With r²SCAN, we obtain for GaPSe<sub>2</sub>S<sub>2</sub> (P222, orthorhombic) a net magnetic moment μ of 0.00 μB per atom. Calculations on rhombohedral LaFeO<sub>3</sub> (ε<sub>biax</sub> = +2.4% in the (0001) plane) with PBEsol+SOC yield a net magnetic moment μ of 0.77 μB per atom. When unstrained LaFeO3 (orthorhombic perovskite, Pnma) is measured, the saturation moment per atom is 0.0088 μB (single crystal, in a saturating field, weak ferromagnetic moment of canted antiferromagnet). With r²SCAN, we obtain for Ba<sub>2</sub>NiReO<sub>6</sub> (Fm-3m, cubic) (remark: the magnetic order is undecided) a net magnetic moment μ of 0.30 μB per atom. Experimentally, it has a saturation moment per atom of 0.1 μB. With r²SCAN+U, we obtain for NiC2O4 (P21/c) a net magnetic moment μ of 0.00 μB per atom.